Within r²SCAN, harmonic, at constant volume, the dysprosium manganese beryllium boride Dy₂Mn₂BeB₇ in Pmc2₁ is found to have a r2SCAN harmonic phonon heat capacity at 298 K of 198 J/(mol K).

B2 MgPd was studied in r²SCAN, harmonic, at constant volume, where its r2SCAN harmonic phonon heat capacity at 298 K equals 46.2 J/(mol K).

Bi2OSe2 in P4/nmm was studied in r²SCAN+rVV10, harmonic, at constant volume, where its r2SCAN harmonic phonon heat capacity at 298 K equals 117.5 J/(mol K).

Within r²SCAN, harmonic, at constant volume, the titanium vanadium oxide TiV₂O₇ in C2 is found to have a r2SCAN harmonic phonon heat capacity at 298 K of 180 J/(mol K).

Within r²SCAN, harmonic, at constant volume, intermetallic Li₂PtAl₂ in R3̄m is found to have a r2SCAN harmonic phonon heat capacity at 298 K of 107.0 J/(mol K).

Within r²SCAN, harmonic, at constant volume, the gallium telluride Ga₂Te₃ in Cc is found to have a r2SCAN harmonic phonon heat capacity at 298 K of 120.0 J/(mol K). Experimentally, Ga2Te3 (cubic zinc blende with disordered cation vacancies, F-43m) has a heat capacity of 125.1 J/(mol K) (powder, 298 K, Tian-Calvet and relaxation calorimetry).

Within r²SCAN+rVV10, harmonic, at constant volume, Tl₃PbZrTe₄I in P4₁ is found to have a r2SCAN harmonic phonon heat capacity at 298 K of 246 J/(mol K).

Mo₂₄Si₇P in Im3̄ (element: P) was studied in r²SCAN, harmonic, at constant volume, where its r2SCAN harmonic phonon heat capacity at 298 K equals 717 J/(mol K).

the lithium titanium oxide LiTi₃O₆ in C2/m was studied in r²SCAN, harmonic, at constant volume, where its r2SCAN harmonic phonon heat capacity at 298 K equals 187 J/(mol K).

the calcium cadmium telluride Ca₃CdTe₄ in P4̄3m was studied in r²SCAN+rVV10, harmonic, at constant volume, where its r2SCAN harmonic phonon heat capacity at 298 K equals 192.8 J/(mol K).

Within r²SCAN, harmonic, at constant volume, CsSi₂O₄(OH) in C2/m is found to have a r2SCAN harmonic phonon heat capacity at 298 K of 136.8 J/(mol K).

the lanthanum gold silicide LaAu₂Si₂ in I4/mmm (element: Au) was studied in r²SCAN, harmonic, at constant volume, where its r2SCAN harmonic phonon heat capacity at 298 K equals 117.0 J/(mol K).

the nickel silicide Ni₂Si in P6̄2m was studied in r²SCAN, harmonic, at constant volume, where its r2SCAN harmonic phonon heat capacity at 298 K equals 66.0 J/(mol K). Experiment gives Ni2Si (Pnma) a heat capacity of 16.8 cal/(mol K) (293 K).

the sodium silver oxide NaAg₃O₂ in Ibam was studied in r²SCAN, harmonic, at constant volume, where its r2SCAN harmonic phonon heat capacity at 298 K equals 131.4 J/(mol K).

the lead lanthanum oxide PbLa₃O₆ in R3̄ (element: Pb) was studied in r²SCAN, harmonic, at constant volume, where its r2SCAN harmonic phonon heat capacity at 298 K equals 216 J/(mol K).

Within r²SCAN, harmonic, at constant volume, half-Heusler YNiBi in F4̄3m is found to have a r2SCAN harmonic phonon heat capacity at 298 K of 72.0 J/(mol K).